Simulation summary

- amorphous W75Al18Ta7: DFT-r2SCAN (remark: a learned potential made the glass; some cells are partly ordered) ρKG(300 K) 168 μΩ·cm
- cubic perovskite SrSiO3: SCAN median of the energy distribution of optical transitions 12.57 eV
- CrFe2Rh (Pmm2, no. 25): DFT-r2SCAN magnetic moment at the Cr site -2.78 μ_B, magnetic moment at the Rh site 0.39 μ_B
- PbGe3S4 (Pm, no. 6): DFT-HSE06 calculated band gap 1.34 eV
- Na3BP2 (P21/c, no. 14), P-site C (C_P), Wyckoff site 4e at 0.45, 0.06, 0.73, growth conditions giving the lowest defect formation energy: r2SCAN with HSE06 band edges (remark: further charges may be stable) defect formation energy E^f for a mid-gap Fermi level 1.97 eV
- SrAu2F8 (I-4, no. 82): DFT-r2SCAN basal-plane hole effective mass 28 mₑ, m*h,∥c 33 mₑ
- Ca6Pt2Au (Immm, no. 71): DFT-r2SCAN N(EF) including spin-orbit coupling 0.40 per eV per atom
- Y3Rh4Ge13 (Pm-3n, no. 223): DFT-r2SCAN mean Bader basin volume V_Bader of Y 14.8 Å^3, mean Bader basin volume V_Bader of Rh 18.4 Å^3, mean Bader basin volume V_Bader of Ge 18.6 Å^3
- Mg2TiIr5B2 (P4/mbm): DFT-r2SCAN lightness (L*) 74, CIELAB a* 2, colour coordinate b* -1, CIELAB chroma 2
- TaIr2 (I41/amd, no. 141): DFT-r2SCAN (remark: metallic, and in good metals electrons carry most of the heat) K/G 2.19, P-wave velocity VP 5.03 km s⁻¹, shear sound velocity 2.68 km s⁻¹, vm 3.00 km s⁻¹, Debye temperature (ΘD) 360 K, minimum lattice thermal conductivity 0.94 W m⁻¹ K⁻¹
- VMo3 (Fm-3m, no. 225): DFT-r2SCAN shear modulus of elasticity 109 GPa, tensile modulus 287 GPa
- LaPoCl (P4/nmm): r2SCAN+rVV10 energy above the convex hull 0.0 meV/atom, E_coh 4.85 eV atom⁻¹, theoretical density 7.17 g/cm3, energy of formation including the spin-orbit interaction -2.125 eV atom⁻¹
- Ag2AlBS4 (I-4, no. 82): DFT-r2SCAN elastic constant C11 113 GPa, elastic constant C12 69.1 GPa, elastic constant C13 71.0 GPa, elastic constant C33 98.3 GPa, elastic constant C44 22.6 GPa, elastic constant C66 37.5 GPa
- C12H16O2 (P21/c, no. 14): r2SCAN+rVV10 shifted to the HSE06 gap refractive index along the b axis at 589 nm 1.65, principal refractive index at 589 nm (axis inclined 22° to c) 1.66, refractive index for 589 nm light polarised at an angle of 58° to the a-axis 1.69
- α-Sn (Fd-3m, no. 227): DFT-PBE rigidity modulus μ of the isotropic aggregate 20.6 GPa, polycrystalline Young's modulus E 51.9 GPa, ν (polycrystalline) 0.258, elastic constant C11 55.2 GPa, elastic constant C12 26.1 GPa, elastic constant C13 26.1 GPa; vs lab value: C11 69 GPa (cubic, single crystal), C12 29.3 GPa (gray tin); Sn (I41/amd): shear modulus 18 GPa (cast), Young's modulus 45 GPa (approximate), Poisson's ratio 0.36
- half-Heusler ErPdSb: r2SCAN + SOC (remark: The undoped crystal's own electrons and holes change the coefficient by 10 μV/K or more up to 10¹⁸ per cm³ at 300 K, up to 10¹⁹ at 600 K and up to 10²⁰ at 900 K, and the second set's often at heavier doping and lower temperature too. Those values hang on the gap, and on giving electrons and holes the same relaxation time. In the DFT code and without spin-orbit coupling, HSE06 gives these bands a gap of 0.43 eV) intrinsic S at T = 300 K (DOS scattering model) 355 μV/K, intrinsic S at T = 600 K (DOS scattering model) 195 μV/K, intrinsic S at T = 900 K (DOS scattering model) 144 μV/K
- Ti12PtAl3 (P4/mmm, no. 123): DFT-r2SCAN average volume per atom 16.4 Å³/atom
- Ca2Ag4Al5 (Immm, no. 71): DFT-r2SCAN ε2^inter(0.5 eV) 63, ε2^inter(0.75 eV) 60, ε2^inter(1 eV) 50, ε2^inter(1.25 eV) 32, ε2^inter(1.5 eV) 22, ε2^inter(2 eV) 16
- MgFeAlO4 (P4122, no. 91): r2SCAN+U K/G 2.04, P-wave velocity VP 8.92 km s⁻¹, shear sound velocity 4.86 km s⁻¹, vm 5.42 km s⁻¹, Debye temperature (ΘD) 752 K, minimum lattice thermal conductivity 2.3 W m⁻¹ K⁻¹; vs lab value: MgFeAlO4 (spinel, Fd-3m): Debye temperature 500 K
- CaSb2O(PO4)2 (Pnma, no. 62): DFT-r2SCAN ΔHf -2.19 eV atom⁻¹
- Ca3P4O13 (C2/c, no. 15): r2SCAN shifted to the HSE06 gap zero-frequency electronic refractive index 1.63, ion-clamped dielectric constant 2.65, index of refraction at 589 nm 1.64, static electronic birefringence 0.025, Δn at 589 nm 0.026, Abbe number 77
- CdSnBe2Te4 (C2, no. 5): PET-MAD-S 1.6 (machine-learned potential) bulk modulus B 34 GPa
- NaScAs2O7 (C2, no. 5): r2SCAN shifted to the HSE06 gap energy at which direct absorption first reaches 1 per micrometre 5.96 eV, calculated absorption threshold measured from the band-gap energy 0.10 eV, energy at which direct absorption first reaches 10 per micrometre 6.64 eV, direct absorption coefficient at 589 nm 0.00 per μm, η_max of an ideal 0.5 μm thick solar cell (direct transitions only) 0.0 %
- YIn3S6 (P21/m, no. 11): DFT-r2SCAN Froehlich coupling parameter of the electron polaron 0.778, electron-polaron binding energy Eb 26 meV, conduction-band polaron mass 0.24 mₑ, Fröhlich coupling constant α for holes 1.93, stabilisation energy of the hole polaron 67 meV, hole-polaron mass m_pol 1.9 mₑ